Computed values

AlVO3 (P21/m) by r2SCAN+U → gap slope with pressure -4.6 meV/GPa, theoretical gap slope with log volume 0.58 eV, theoretical least direct gap slope with log volume 0.57 eV, log moment slope with log volume 0.22, hydrostatic bulk modulus 128 GPa
a-Ge₀.₄₈Te₀.₃₇S₀.₁₅ by r2SCAN+rVV10 (remark: a learned potential made the glass) → density 5.09 g/cm³
PtGe₂ (Fm3̄m) by r2SCAN → volume 18 Å³/atom; vs experimental value: PtGe2 (Pnnm): volume = 17.39 Å³/atom (diffraction)
CaP (P6̄m2) by r2SCAN (remark: signs depend on the cell's orientation) → Pockels coefficient (r22) 1.22 pm/V
Ca4Ti3O10 (I4/mmm) by TPSSh → theoretical band gap 2.8 eV
BaTiF6 (R-3m), F vacancy by r2SCAN with HSE06 band edges → unpaired electrons (charge +1) 0.00, unpaired electrons (charge 0) 1
Ba₂UO₂(PO₄)₂ (P1̄) by r2SCAN shifted to the HSE06 gap → refractive index at long wavelengths 1.72, electronic permittivity 2.96, refractive index at 589 nm 1.75, birefringence at long wavelengths 0.072, birefringence at 589 nm 0.067, Abbe number 39
CaRhGa₃ (I4mm) by r2SCAN → density 6.141 g/cm³, mean distance to the nearest neighbour 2.589 Å, lattice constant a 4.227 Å, lattice constant c 10.66 Å, mean distance from the Ga site to its first shell of neighbours 2.553 Å
Ba₂SnP₂ (P2₁/c), 119Sn Mössbauer resonance by r2SCAN+rVV10 → isomer shift against CaSnO3 or SnO2 (Sn) 2.06 mm/s, quadrupole splitting (Sn) -1.77 mm/s, field gradient Vzz (Sn) 20.5 ×10²¹ V/m², field gradient's asymmetry (Sn) 0.50
La₂Ni₃CuAs₄ (P4̄m2) by r2SCAN → field gradient Vzz (La) -1.06 ×10²¹ V/m², field gradient's asymmetry (La) 0.02, quadrupole coupling size (La) 5.29 MHz, highest NQR line (La) 1.13 MHz, field gradient Vzz (Cu) 0.75 ×10²¹ V/m², field gradient's asymmetry (Cu) 0.00
SrTeSe₂ (Pm) by r2SCAN with spin–orbit coupling (remark: The undoped crystal's own electrons and holes change the coefficient by 10 μV/K or more up to 10¹⁸ per cm³ at 600 K and up to 10¹⁹ at 900 K, and the second set's often at heavier doping and lower temperature too. Those values, of which some even have their sign reversed, hang on the gap, and on giving electrons and holes the same relaxation time. r2SCAN usually makes a gap too narrow. HSE06 gives these bands a gap of 0.78 eV) → undoped Seebeck coefficient (third, 300 K) -366 μV/K, undoped Seebeck coefficient (third, 600 K) -117 μV/K, undoped Seebeck coefficient (third, 900 K) -38 μV/K
LaCuOTe (P4/nmm) by RPBE → lattice constant a 4.227 Å, lattice constant c 9.598 Å; vs experimental value: a = 4.181, c = 9.342 Å (Rietveld refinement of powder diffraction)
HP-clinoenstatite MgSiO₃, [001], [010] shear strain component = +5.4% by PBEsol → energy relative to the unstrained cell 8.519 meV/atom, shear stress 4.984 GPa
BaAsH (P2₁/m) by r2SCAN+rVV10 → energy above hull 0.0 meV/atom, cohesive energy 3.45 eV/atom, density 4.55 g/cm³
Co₂FePtNi₂ (P4mm) by MS1 (remark: doubtful: it includes the strain energy of another functional's geometry) → formation energy -0.1 eV/atom
P₄N₄F₈ (P2₁/c) by r2SCAN+rVV10 → electron density of states mass 0.59 m_e, effective density of conduction states at 300 K 1.2e+19 per cm³, distance to the next conduction band 0.59 eV, hole mass 5.4 m_e, hole density of states mass 11 m_e, effective density of valence states at 300 K 8.9e+20 per cm³
Ag₂TeBr₆ (R3̄), R3 ordering, 33% unlike pairs by r2SCAN+D3(BJ) → density 5.579 g/cm³, mean distance to the nearest neighbour 2.826 Å, lattice constant a 7.212 Å, lattice constant c 32.62 Å
C₂₀H₁₃BrO₂S (P1̄) by r2SCAN+rVV10 shifted to the HSE06 gap → onset of direct absorption at 1 per μm 3.40 eV, theoretical onset above band gap 0.05 eV, onset of direct absorption at 10 per μm 3.40 eV, direct absorption at 589 nm 0.00 per μm, efficiency of an ideal solar cell 0.5 μm thick by direct absorption 1.7 %
ScWN₃ (P2₁/m) by r2SCAN → electrons per atom (filled shells, Sc 3d) 1.3, band centre from the valence band top (filled shells, Sc 3d) -3.04 eV, electrons per atom (filled shells, W 5d) 3.4, band centre from the valence band top (filled shells, W 5d) -4.40 eV, electrons per atom (filled shells, N 2p) 4.1, band centre from the valence band top (filled shells, N 2p) -3.07 eV
BaMgZnO₃ (Cmcm) by r2SCAN shifted to the HSE06 gap → onset of direct absorption at 1 per μm 4.72 eV, theoretical onset above band gap 0.80 eV, onset of direct absorption at 10 per μm 5.27 eV, direct absorption at 589 nm 0.00 per μm, efficiency of an ideal solar cell 0.5 μm thick by direct absorption 0.0 %
PbCdGe2Cl8 (P-1) by r2SCAN+rVV10 → electron mass (at 9° from [1−10]) 0.40 m_e, electron mass (at 14° from [111]) 1.2 m_e, electron mass (at 7° from [11−1]) 1.6 m_e
Ca₂CuZn₂P₃ (P6₃/mmc), lithium replacing calcium (LiCa), under the most favorable growth conditions for the defect by r2SCAN with HSE06 band edges → formation energy with Fermi level at valence band top (charge 0) 0.25 eV, formation energy with Fermi level at valence band top (charge -1) 0.26 eV
Sr₃Ag₄In₄ (Immm) by r2SCAN → elastic constant (C44) 11.6 GPa, elastic constant (C55) 10.0 GPa, elastic constant (C66) 38.0 GPa
NbRh₃Ga₂ (P4/mmm) by HSE03 → theoretical band gap 0.0 eV